MgInTeI (R3m, #160) by HSE06 => calculated band gap 2.0 eV
V2In (I4/mmm), -2% biaxial strain in the (001) plane by r²SCAN => density of states within about 0.2 eV of the Fermi level 0.605 states/eV per atom, mean Fermi velocity 3.975 10⁵ m/s, energy relative to the unstrained cell 11.71 meV/atom, mean in-plane stress, positive in tension -6.010 GPa
Hf2Pd9Te (P4/mmm) by r²SCAN => states at Fermi level with spin-orbit coupling 0.48 per eV per atom
zircon-type LuVO4 (I41/amd), start: r²SCAN by G0W0@r2SCAN => least direct gap by G0W0 from r2SCAN 5.15 eV, excess of the least direct gap over the band gap by G0W0 from r2SCAN 0.02 eV; vs experimental value: band gap 3.76 eV (optical absorption)
CaCuAs2 (Cmcm) by r²SCAN => mean interband ε2 from 800 to 2500 nm 9.5
tin oxide Sn$_{3}$O$_{4}$ (Pbcn, #60) by r2SCAN+rVV10 => formation energy -1.6 eV/atom
cesium sodium iridium oxide Cs$_{3}$NaIrO$_{6}$ (R-3c, #167) by r2SCAN shifted to the HSE06 gap => refractive index at long wavelengths 2.31, electronic permittivity 5.34, refractive index at 589 nm 2.14, birefringence at long wavelengths 0.031, birefringence at 589 nm 1.359, onset of direct absorption at 1 per μm 1.36 eV
yttrium vanadium selenide YVSe$_{4}$ (I4$_{1}$/a, #88) by HSE06 (remark: without LO-TO splitting) => highest zone-center phonon frequency 361 cm-1
NaCaF4 (C2/m) by r²SCAN => formation energy -3.1 eV/atom
strontium phosphide Sr$_{5}$P$_{4}$ (Cmce, #64), calculated at 600 K by r2SCAN+rVV10 => median free path (heat carriers) 16 nm, median speed (heat carriers) 2.6 km/s, median lifetime (heat carriers) 6.0 ps
Ba2MnNbO6 (I4/mmm) by r2SCAN+U and HSE06 => strongest infrared line 231 cm-1, strongest infrared line's intensity 5597 km/mol, total infrared intensity 14578 km/mol, highest polar longitudinal frequency 735 cm-1
NaLi2N (I-4m2) by PBEsol => volume 14 Å³/atom; vs experimental value: NaLi2N (Cmmm): volume 13.53 Å³/atom (diffraction)
chalcopyrite BeSiAs$_{2}$, arsenic self-interstitial by r2SCAN with HSE06 band edges (remark: further charges may be stable) => emission width at 300 K (hole capture at charge -1) 0.24 eV
barium ruthenium germanide BaRuGe$_{2}$ (P2$_{1}$/m, #11) by r²SCAN => mean Bader charge (Ba) 1.20 e, mean Bader charge (Ru) -0.55 e, mean Bader charge (Ge) -0.33 e
3R-ZrCl$_{2}$, hole transport by r2SCAN + spin-orbit coupling (remark: The undoped crystal's own electrons and holes change the coefficient by 10 μV/K or more up to 10¹⁸ per cm³ at 900 K, and the second set's often at heavier doping and lower temperature too. Those values hang on the gap, and on giving electrons and holes the same relaxation time. r2SCAN usually makes a gap too narrow. HSE06 gives these bands a gap of 1.36 eV) => Seebeck coefficient at 300 K (doping 1e+18 per cm³) 583 μV/K, Seebeck coefficient at 300 K (doping 1e+19 per cm³) 386 μV/K, Seebeck coefficient at 300 K (doping 1e+20 per cm³) 195 μV/K, Seebeck coefficient at 300 K (doping 1e+21 per cm³) 43 μV/K
barium neptunium technetium oxide BaNpTcO$_{6}$ (P312, #149) by r2SCAN+U => volume 16 Å³/atom